DFT results

r2SCAN run on Ag1 Al1 Mg2 Te4 in I-4, temperature: 300 finished: lattice thermal conductivity in its best direction at 300 K by the Boltzmann equation in r2SCAN = 3.07 W/(m K), mean lattice thermal conductivity with one isotope of each element at 300 K by the Boltzmann equation in r2SCAN = 2.98 W/(m K), share of the heat-carrying phonons' scattering that is by four-phonon collisions at 300 K by the Boltzmann equation in r2SCAN = 23.9 %, free path beyond which half of the heat is carried at 300 K by the Boltzmann equation in r2SCAN = 109.2 nm, lattice thermal conductivity along a at 300 K by the Boltzmann equation in r2SCAN = 3.07 W/(m K), lattice thermal conductivity along b at 300 K by the Boltzmann equation in r2SCAN = 3.07 W/(m K)
r2SCAN run on Cu1 In1 Mg2 Se4 in Pmn21, temperature: 300 finished: lattice thermal conductivity in its best direction at 300 K by the Boltzmann equation in r2SCAN = 5.53 W/(m K), mean lattice thermal conductivity with one isotope of each element at 300 K by the Boltzmann equation in r2SCAN = 5.27 W/(m K), share of the heat-carrying phonons' scattering that is by four-phonon collisions at 300 K by the Boltzmann equation in r2SCAN = 19.0 %, free path beyond which half of the heat is carried at 300 K by the Boltzmann equation in r2SCAN = 93.4 nm, lattice thermal conductivity along a at 300 K by the Boltzmann equation in r2SCAN = 5.53 W/(m K), lattice thermal conductivity along b at 300 K by the Boltzmann equation in r2SCAN = 4.60 W/(m K)
r2SCAN+rVV10 run on orthorhombic SnS in Pnma, temperature: 300 finished: lattice thermal conductivity in its best direction at 300 K by the Boltzmann equation in r2SCAN = 4.20 W/(m K), mean lattice thermal conductivity with one isotope of each element at 300 K by the Boltzmann equation in r2SCAN = 2.52 W/(m K), share of the heat-carrying phonons' scattering that is by four-phonon collisions at 300 K by the Boltzmann equation in r2SCAN = 10.2 %, free path beyond which half of the heat is carried at 300 K by the Boltzmann equation in r2SCAN = 12.7 nm, lattice thermal conductivity along a at 300 K by the Boltzmann equation in r2SCAN = 1.43 W/(m K), lattice thermal conductivity along b at 300 K by the Boltzmann equation in r2SCAN = 4.20 W/(m K) [lab value: thermal conductivity = 1.23 W/(m K) (polycrystal, 295 K, less the electrons' part, laser flash)]